Computed values

1. Y5ZnSe4(3 1 0) slab (I4/m, no. 87): r²SCAN surface energy 0.68 J/m²
2. K3In2GaO6 (C2/m, no. 12): r²SCAN lowest optical phonon at the zone centre (negative if imaginary) 113.9 cm⁻¹
3. PrPdPb (P-62m, no. 189): r²SCAN mean Bader basin volume (Pr) 21.6 Å³, mean Bader basin volume (Pd) 24.1 Å³, mean Bader basin volume (Pb) 27.6 Å³
4. Ti3NbSe8 (R-3m, no. 166): r²SCAN+rVV10 quadrupole coupling size (Nb) 43.3 MHz, highest NQR line (Nb) 7.22 MHz
5. Mn2Si3Ge (Amm2, no. 38): MS0 net magnetic moment 0.33 μB per atom
6. MgCdSe2 (Pna2_1, no. 33): r²SCAN+rVV10 density 4.50 g/cm³, energy above competing phases 11 meV/atom, cohesive energy 3.23 eV/atom
7. CuGaS2 (110)/GaP (110) heterojunction: r²SCAN+rVV10 with HSE06 band edges valence offset (film less substrate) -0.181 eV, conduction offset (film less substrate) -0.210 eV
8. Rh2VSn (I4/mmm, no. 139): r²SCAN volume 15.3 Å³ per atom [experiment: volume 15.04 Å³/atom (diffraction)]
9. Ca4Ir0.5Pd0.5O6 (R-3c), random alloy: r²SCAN mixing energy 0.6 meV/atom, interaction parameter 0.028 eV per shared site, net spin moment 0.05 μB/atom, density 4.83 g/cm³, volume above Vegard's law 0.0 %
10. W(110) on NbN(110) (rock salt structure): r²SCAN+rVV10 spacing 1.87 Å
11. CdAlSbSe (R3m, no. 160): GW (G0W0@r²SCAN) calculated band gap 1.49 eV
12. amorphous Hf58Sr29Al7Zr6 oxide: r²SCAN+rVV10 (remark: a learned potential made the glass) harmonic heat capacity (100 K) 0.143 J/(g K), harmonic heat capacity (150 K) 0.207 J/(g K), harmonic heat capacity (200 K) 0.256 J/(g K), harmonic heat capacity (250 K) 0.291 J/(g K), harmonic heat capacity (300 K) 0.317 J/(g K), harmonic heat capacity (400 K) 0.350 J/(g K)
13. SrPt3Al2 (P6/mmm, no. 191): HSE06 + spin-orbit coupling undoped Seebeck coefficient with scattering by density of states (300 K) 2 μV/K, undoped Seebeck coefficient with scattering by density of states (600 K) 4 μV/K, undoped Seebeck coefficient with scattering by density of states (900 K) 0 μV/K
14. MgFe2Mo2O8Cl2 (C2/m, no. 12): r²SCAN+U mean Bader basin volume (Mg) 4.8 Å³, mean Bader basin volume (Fe) 10.2 Å³, mean Bader basin volume (Mo) 11.0 Å³, mean Bader basin volume (O) 17.1 Å³, mean Bader basin volume (Cl) 30.7 Å³
15. KNaLiVTe4 (I-4, no. 82): r²SCAN+D3(BJ) formation energy -0.75 eV per atom
16. Cd9In14GeS32 (R3m, no. 160): HSE06 calculated band gap with spin-orbit coupling 0.77 eV
17. In2Pa2Se5 (Cmce, no. 64): r²SCAN+rVV10 formation energy -1.17 eV per atom
18. ScHf2Si2 (P4/mbm): r²SCAN (remark: metallic, and in good metals electrons carry most of the heat) bulk over shear modulus 1.44, longitudinal sound speed 5.52 km/s, transverse sound speed 3.32 km/s, mean sound speed 3.67 km/s, Debye temperature 415 K, minimum lattice thermal conductivity 0.98 W/(m K)
19. Ni2Ir (Cmcm, no. 63): r²SCAN interband ε2 (0.5 eV) 122, interband ε2 (0.75 eV) 87, interband ε2 (1 eV) 70, interband ε2 (1.25 eV) 55, interband ε2 (1.5 eV) 47, interband ε2 (2 eV) 32
20. HfPd2Au4 (C2/m): r²SCAN unscreened plasma energy of free electrons 3.61 eV, least unscreened plasma energy over polarisations 2.74 eV, plasmonic quality −ε1/ε2 at 633 nm 0.04, sunlight absorbed by an opaque piece 41 %, daylight through a 10 nm film 20 %, width of hyperbolic range 0.00 eV
21. Rh7Pt2 (P-31m, no. 162): PET-MAD-S 1.6 (machine-learned potential) bulk modulus 244 GPa
22. Cs2Ce2S5 (Cmce, no. 64): r²SCAN+rVV10 shifted to the HSE06 gap refractive index at 589 nm (along a) 2.65, refractive index at 589 nm (along b) 3.03, refractive index at 589 nm (along c) 3.13
23. Rb3DyBi2S6 (C2/m, no. 12): r²SCAN+rVV10 mean Bader basin volume (Rb) 27.4 Å³, mean Bader basin volume (Dy) 16.0 Å³, mean Bader basin volume (Bi) 22.2 Å³, mean Bader basin volume (S) 32.0 Å³
24. BaSnO3 (P63/mmc): r²SCAN volume 15.1 Å³ per atom [experiment: BaSnO3 (Pm-3m): volume 13.87 Å³/atom (diffraction)]
25. MgAl2O4 spinel (Fd-3m), Al and Mg on each other's sites, charge: 0: r²SCAN energy to exchange two nearby atoms 0.47 eV
26. ScZrN2(1 1 0) slab (P4/mmm, no. 123): r²SCAN surface energy 1.50 J/m²
27. RhNi3(1 1 1) slab (Pm-3m, no. 221), t_film = 8.2 Å: vdW-DF-cx work function 4.98 eV
28. MnPd4Au2 (P1, no. 1): r²SCAN formation energy -0.26 eV per atom
29. Li3TaO4 (lithium orthotantalate) (P2/c, no. 13), electron transport: r²SCAN + spin-orbit coupling highest power factor over relaxation time (300 K) 9.9 ×10¹⁰ W/(m K² s), highest power factor over relaxation time (600 K) 14 ×10¹⁰ W/(m K² s), highest power factor over relaxation time (900 K) 15 ×10¹⁰ W/(m K² s)
30. DyAgTe2 (P-421m): r²SCAN + spin-orbit coupling (remark: The undoped crystal's own electrons and holes change the coefficient by 10 μV/K or more up to 10¹⁸ per cm³ at 900 K, and the second set's often at heavier doping and lower temperature too. Those values hang on the gap, and on giving electrons and holes the same relaxation time. r2SCAN usually makes a gap too narrow. In the DFT code and without spin-orbit coupling, HSE06 gives these bands a gap of 1.42 eV) undoped Seebeck coefficient (600 K) 126 μV/K, undoped Seebeck coefficient (900 K) 66 μV/K
31. LaY3Bi4 (Cmmm): r²SCAN+rVV10 resistivity times mean free path along worst axis 104 ×10⁻¹⁶ Ω m²
32. Fr2ZrAg2Po4 (C222): r²SCAN+rVV10 field gradient Vzz (Fr) -8.78 ×10²¹ V/m², field gradient's asymmetry (Fr) 0.24, field gradient Vzz (Zr) -0.34 ×10²¹ V/m², field gradient's asymmetry (Zr) 0.45, quadrupole coupling size (Zr) 1.45 MHz, highest NQR line (Zr) 0.418 MHz